With PET-OMAD-S+D3(BJ) (machine-learned potential), we obtain for C10H6O6 in C2/c (at 3 GPa) (remark: without LO-TO splitting) an ω_max(Γ) of 3230 cm⁻¹.

With r2SCAN+U, we obtain for AgCo2F6 in P-1 (remark: without LO-TO splitting) an ω_max(Γ) of 432 cm⁻¹.

With DFT-r2SCAN, we obtain for CaZrGeO5 in C2/c (remark: has imaginary modes; without LO-TO splitting) an ω_max(Γ) of 857 cm⁻¹.

With GFN1-xTB (tight binding), we obtain for In2GaAlP4 in Pm (remark: without LO-TO splitting) an ω_max(Γ) of 379 cm⁻¹.

Calculations on As2B3InSb2 in #38 (-1.5% (001) biaxial strain) with DFT-PBEsol (remark: without LO-TO splitting) yield an ω_max(Γ) of 600 cm⁻¹.

With r2SCAN+U, we obtain for iron titanium trioxide (FeTiO3) in #1 (remark: without LO-TO splitting) an ω_max(Γ) of 688 cm⁻¹. When FeTiO3 (ilmenite, R-3) is measured, the highest zone-centre phonon is 681.7 cm⁻¹ (300 K, Raman spectroscopy).

With r2SCAN+rVV10, we obtain for AcPaS4 in #123 (remark: without LO-TO splitting) an ω_max(Γ) of 321 cm⁻¹.

With r2SCAN+D4, we obtain for AlBLi2Se4 in #82 (remark: without LO-TO splitting) an ω_max(Γ) of 560 cm⁻¹.

With PET-OMAD-S (machine-learned potential), we obtain for AlO4W in #65 (+2% (001) biaxial strain) (remark: without LO-TO splitting) an ω_max(Γ) of 817 cm⁻¹.

Calculations on PbSr3Te4 in #123 with SevenNet-0 (machine-learned potential) (remark: without LO-TO splitting) yield an ω_max(Γ) of 103 cm⁻¹.

Calculations on S3SrY2 in #164 with SevenNet-l3i5 (machine-learned potential) (remark: without LO-TO splitting) yield an ω_max(Γ) of 277 cm⁻¹.

Calculations on bismuth thiobromide (BiSBr) in #11 with PET-MAD-S 1.6+D3(BJ) (machine-learned potential) (remark: without LO-TO splitting) yield an ω_max(Γ) of 255 cm⁻¹. Experiment gives BiSBr (Pnma) a highest zone-centre phonon of 287 cm⁻¹ (at room temperature, by Raman spectroscopy, on crystals).

Calculations on La2O2Pd in #139 with DFT-r2SCAN (remark: without LO-TO splitting) yield an ω_max(Γ) of 448 cm⁻¹.

With MACE-MPA-0 (machine-learned potential), we obtain for H6Mg2Sr in #123 (under an applied pressure of 8 GPa) (remark: without LO-TO splitting) an ω_max(Γ) of 2092 cm⁻¹.

Calculations on AlGa4P5 in #119 with DFT-r2SCAN (remark: without LO-TO splitting) yield an ω_max(Γ) of 464 cm⁻¹.

With PET-OMat-S (machine-learned potential), we obtain for Cu4NiSn in #216 (remark: without LO-TO splitting) an ω_max(Γ) of 353 cm⁻¹.

Calculations on nickel(II) stannate (NiSnO3) in #148 (-0.75% [11-20] uniaxial strain) with DFT-r2SCAN (remark: without LO-TO splitting) yield an ω_max(Γ) of 629 cm⁻¹.

Calculations on N2NbY in #194 with DFT-HSE06 (remark: without LO-TO splitting) yield an ω_max(Γ) of 695 cm⁻¹.

With DFT-r2SCAN, we obtain for InMgPdRu in #216 (remark: without LO-TO splitting) an ω_max(Γ) of 276 cm⁻¹.

Calculations on GeK2MgSe4 in #121 (+2.4% (110) biaxial strain) with DFT-PBEsol (remark: without LO-TO splitting) yield an ω_max(Γ) of 292 cm⁻¹.

Calculations on Ba2F6Pd in #64 with DFT-r2SCAN (remark: without LO-TO splitting) yield an ω_max(Γ) of 525 cm⁻¹.

With Stillinger-Weber (force field), we obtain for Cd3SeTe3Zn in #156 (remark: without LO-TO splitting) an ω_max(Γ) of 266 cm⁻¹.

With DFT-r2SCAN, we obtain for GaSnSr in #194 (remark: without LO-TO splitting) an ω_max(Γ) of 199 cm⁻¹.

Calculations on CH6BF4N3 in R3m with HSE06+D3 (remark: without LO-TO splitting) yield an ω_max(Γ) of 3669 cm⁻¹.

With DFT-r2SCAN, we obtain for AuAlS2 in R-3m (remark: without LO-TO splitting) an ω_max(Γ) of 469 cm⁻¹.

With PET-OMat-S (machine-learned potential), we obtain for GaInPSb in #160 (+3.6% [0001] uniaxial strain) (remark: without LO-TO splitting) an ω_max(Γ) of 291 cm⁻¹.

With HSEsol, we obtain for Fe2MnNi in #123 (under an applied pressure of 2.5 GPa) (remark: without LO-TO splitting) an ω_max(Γ) of 309 cm⁻¹.

With DFT-PBEsol, we obtain for PSiZr3 in #63 (remark: without LO-TO splitting) an ω_max(Γ) of 482 cm⁻¹.

Calculations on Mo2NbSe2Te4 in #156 (-4.5% biaxial strain in (0001), no Poisson relaxation) with rVV10 (remark: without LO-TO splitting) yield an ω_max(Γ) of 300 cm⁻¹.

Calculations on As4Ga5Sb in #82 with HISS (remark: without LO-TO splitting) yield an ω_max(Γ) of 274 cm⁻¹.

With PET-MAD-S 1.6 (machine-learned potential), we obtain for HfTiTl4Al6 in I-42m (remark: without LO-TO splitting) an ω_max(Γ) of 293 cm⁻¹.

Calculations on CaMg2O6W in #146 with DFT-r2SCAN (remark: without LO-TO splitting) yield an ω_max(Γ) of 797 cm⁻¹.